Calculated properties

Compound & Symmetry & observed & Theory & Result \\
\hline
C22H27Cl2NPb & C2 & - & r2SCAN+rVV10 & shear modulus G 5.7 GPa; Young's modulus 14.9 GPa; Poisson's ratio 0.31; mass per unit volume 1.83 g/cm3; bulk modulus of elasticity 12.8 GPa; elastic anisotropy index Aᵁ 0.74 \\
La$_4$Y$_5$ & I4/mmm, no. 139 & - & r2SCAN meta-GGA & shear modulus G 21.5 GPa; Young's modulus 52.2 GPa; Poisson's ratio 0.22; mass per unit volume 5.14 g/cm3; bulk modulus of elasticity 30.5 GPa; elastic anisotropy index Aᵁ 1.4 \\
C$_6$H$_4$BrHgNO$_2$ & C2/c, no. 15 & - & r2SCAN+rVV10 & shear modulus G 7.3 GPa; Young's modulus 19.2 GPa; Poisson's ratio 0.32; mass per unit volume 3.65 g/cm3; bulk modulus of elasticity 14.5 GPa; elastic anisotropy index Aᵁ 7.4 \\
SrMg2Al9 & R-3m & - & r2SCAN meta-GGA & shear modulus G 23.3 GPa; Young's modulus 62.3 GPa; Poisson's ratio 0.34; mass per unit volume 2.69 g/cm3; bulk modulus of elasticity 64.7 GPa; elastic anisotropy index Aᵁ 0.57 \\
Na$_3$ReO$_5$ & P3$_1$21, no. 152 & - & r2SCAN meta-GGA & shear modulus G 23.6 GPa; Young's modulus 61.3 GPa; Poisson's ratio 0.30; mass per unit volume 4.71 g/cm3; bulk modulus of elasticity 50.2 GPa; elastic anisotropy index Aᵁ 0.15 \\
manganese antimony telluride & C2/m, no. 12 & - & r2SCAN+rVV10 & shear modulus G 13.5 GPa; Young's modulus 35.0 GPa; Poisson's ratio 0.29; mass per unit volume 6.15 g/cm3; bulk modulus of elasticity 26.7 GPa; elastic anisotropy index Aᵁ 3.1 \\
Al$_2$MoO$_6$ & P4$_2$/mnm, no. 136 & - & r2SCAN meta-GGA & shear modulus G 136 GPa; Young's modulus 341 GPa \\
PdSnTe & P2$_1$3, no. 198 & - & r2SCAN meta-GGA & shear modulus G 34.2 GPa; Young's modulus 90.5 GPa; Poisson's ratio 0.32; mass per unit volume 8.26 g/cm3; bulk modulus of elasticity 86.0 GPa; elastic anisotropy index Aᵁ 0.39 \\
Ca$_2$Zn$_7$In & P$\bar{4}$m2, no. 115 & - & r2SCAN meta-GGA & shear modulus G 22.5 GPa; Young's modulus 60.1 GPa; Poisson's ratio 0.33; mass per unit volume 5.56 g/cm3; bulk modulus of elasticity 60.1 GPa; elastic anisotropy index Aᵁ 0.89 \\
ErMn12 & I-4m2 & - & r2SCAN meta-GGA & shear modulus G 62.1 GPa; Young's modulus 143 GPa; Poisson's ratio 0.15; mass per unit volume 6.69 g/cm3; bulk modulus of elasticity 67.6 GPa; elastic anisotropy index Aᵁ 0.30 \\
RbThS$_2$ & R$\bar{3}$m, no. 166 & - & r2SCAN meta-GGA & shear modulus G 26 GPa; Young's modulus 67 GPa \\
Ag3AuTe2 & I4132 & density = 9.214 g/cm³ (petzite, 298 K, X-ray density), bulk modulus = 52 GPa (cubic petzite, powder, high-pressure XRD) & r2SCAN meta-GGA & shear modulus G 11.6 GPa; Young's modulus 32.0 GPa; Poisson's ratio 0.38; mass per unit volume 8.98 g/cm3; bulk modulus of elasticity 46.2 GPa; elastic anisotropy index Aᵁ 0.31 \\